Simulation summary

[r2SCANh] BiNbO4 (bismuth niobate) (space group Cc, monoclinic) (remark: without LO-TO splitting): top zone-centre optical mode = 893 cm-1; vs experimental value: BiNbO4 (Pnna): highest zone-centre phonon = 894 cm⁻¹ (powder, Raman scattering at room temperature)
[r2SCAN+rVV10] InSn3Te4 (space group P4/mmm, tetragonal): total magnetic moment per atom = 0.00 μ_B/atom